| Crystal | Space group | System | Functional | Result | experimental value |
|---|---|---|---|---|---|
| rocksalt NaH | - | 6 GPa | DFT-r2SCAN | volume 12 Å³/atom | NaH (Fm-3m) at ambient pressure: volume 14.53 Å³/atom (diffraction) |
| ordered WS1.75Se0.25 | P3m1, no. 156 | +0.8% isotropic strain within the (0001) plane | LDA (VWN) | computed smallest direct gap 1.263 eV | - |
| AuLaSb | P63mc, no. 186 | - | DFT-r2SCAN | density 9.26 g/cm³; energy above competing phases 81 meV/atom; cohesive energy 4.34 eV/atom; states at Fermi level 0.43 per eV per atom | - |
| CaZr(BO3)2 | R-3 | - | r2SCAN+rVV10 | density 3.68 g/cm³; energy above competing phases 15 meV/atom; cohesive energy 7.00 eV/atom | - |
| BaSr2Zn3Si3 | P-6m2 | - | DFT-r2SCAN | net magnetic moment 0.0 μB/atom | - |
| LuNaO2 | R-3m, no. 166 | element: Na | PBEsol, harmonic | lowest optical phonon at Γ (negative if imaginary) by PBEsol 132 cm⁻¹; highest phonon at Γ without the LO shift by PBEsol 496 cm⁻¹; lowest phonon among the waves that double the cell (negative if imaginary) by PBEsol 46 cm⁻¹; most imaginary phonon (negative, or 0 if there is none) by PBEsol 0 cm⁻¹; top of the phonon spectrum by PBEsol 540 cm⁻¹; mean phonon frequency by PBEsol 276 cm⁻¹ | - |
| Al2ZnGeP4 | P2221, no. 17 | - | r2SCAN+rVV10 | density 3.27 g/cm³; cohesive energy 3.92 eV/atom | - |
| W3LaO9 | P4/mmm, no. 123 | - | DFT-r2SCAN | formation energy -2.5 eV/atom | - |
| Na2PtCuH6 | Fm-3m | - | DFT-r2SCAN | density 5.71 g/cm³; cohesive energy 2.84 eV/atom; states at Fermi level 0.11 per eV per atom | - |
| VTl3Se4 | I-43m, no. 217 | - | r2SCAN+rVV10 | density 7.05 g/cm³; energy above competing phases -48 meV/atom; cohesive energy 3.48 eV/atom | - |
| ScInN2 | P3m1 | - | DFT-r2SCAN | volume 15 Å³/atom | - |
| AlB2-type ZrB2 | P6/mmm | - | RPBE | density of states within about 0.2 eV of the Fermi level 0.101 states/eV per atom | - |